Within EAM (force field), β1-Cu3Al [Fm-3m] (+1.6% biaxial strain in the (001) plane) is found to have an energy relative to the unstrained cell of 6.090 meV/atom and a mean in-plane stress, positive in tension of 5.369 GPa.
Within DFT (r2SCAN), orthorhombic HfCoP [Pnma] is found to have a calculated band gap of 0.0 eV.
In experiments on YIr (Pm-3m), the volume is 19.65 Å³/atom (diffraction). CsCl-type YIr was studied in PET-OMAD-S (machine-learned potential), where its volume equals 19 Å³/atom.
orthorhombic Na$_{2}$AuAs [Cmcm] was studied in r2SCAN+rVV10, where its net magnetic moment equals 0.0 μB/atom.
orthorhombic Rb$_{3}$OCl [Cmcm] was studied in hybrid DFT (HSE06), where its calculated least direct gap equals 2.17 eV.
Experimentally, PbO2 (P42/mnm) has a formation enthalpy of -66.12 kcal/mol (β, 298 K). rutile lead dioxide was studied in r2SCAN+rVV10, where its formation energy equals -1.0 eV/atom.
Within r2SCAN+rVV10, orthorhombic TlBiSeBr$_{2}$ [Pnma] is found to have a density of 6.88 g/cm³, an energy above competing phases of -10 meV/atom and a cohesive energy of 2.89 eV/atom.
rhombohedral Al$_{6}$Si$_{4}$C$_{7}$N$_{2}$ [R$\bar{3}$m] was studied in DFT (r2SCAN), where its density equals 3.12 g/cm³, its energy above competing phases equals 102 meV/atom, its cohesive energy equals 5.87 eV/atom and its states at Fermi level equals 0.039 per eV per atom.
In the lab, unstrained CdS (hexagonal, P63mc) shows a static permittivity of 8.9 (single crystal). cubic CdS (cadmium sulfide) [F$\bar{4}$3m] (constrained to the CdSe lattice) was studied in DFT (PBE) (remark: doubtful), where its static dielectric constant equals 14.
trigonal Tl$_{5}$O$_{2}$ [P$\bar{3}$m1] was studied in vdW-DF3-opt2, where its net magnetic moment equals 0.0 μB/atom.
trigonal Li$_{2}$ZnW$_{2}$N$_{4}$ [P3m1] (temperature: 300) was studied in Boltzmann equation in PET-MAD, on a structure that the potential relaxed and DFT didn't, where its share of the lattice thermal conductivity that is tunnelling between modes at 300 K by the Boltzmann equation in a learned potential equals 1 %, its share of the heat-carrying phonons' scattering that is by four-phonon collisions at 300 K by the Boltzmann equation in a learned potential equals 5 %, its free path beyond which half of the heat is carried at 300 K by the Boltzmann equation in a learned potential equals 49.0 nm, its lattice thermal conductivity along a at 300 K by the Boltzmann equation in a learned potential equals 35.85 W/(m K), its lattice thermal conductivity along b at 300 K by the Boltzmann equation in a learned potential equals 35.85 W/(m K) and its lattice thermal conductivity along c at 300 K by the Boltzmann equation in a learned potential equals 4.85 W/(m K).
Within DFT (PBEsol), YRuP [P4/nmm] is found to have a calculated band gap of 0.0 eV.
Within DFT (r2SCAN), hexagonal ZrBi [P6$_{3}$/mmc] is found to have a bulk modulus of 84 GPa.
trigonal Hf$_{2}$TiCN$_{2}$ [P3m1] was studied in DFT-LDA, where its density of states within about 0.2 eV of the Fermi level equals 0.301 states/eV per atom.
Within DFT (r2SCAN), tetragonal SrHgS$_{2}$ [I4$_{1}$/amd] is found to have a calculated band gap of 1.7 eV.
Sr2AsCl [R-3m] was studied in the Wannier-Mott model (on r2SCAN's masses and permittivity), where its binding energy of the exciton by the Wannier-Mott model equals 0.124 eV and its radius of the exciton by the Wannier-Mott model equals 11.6 Å.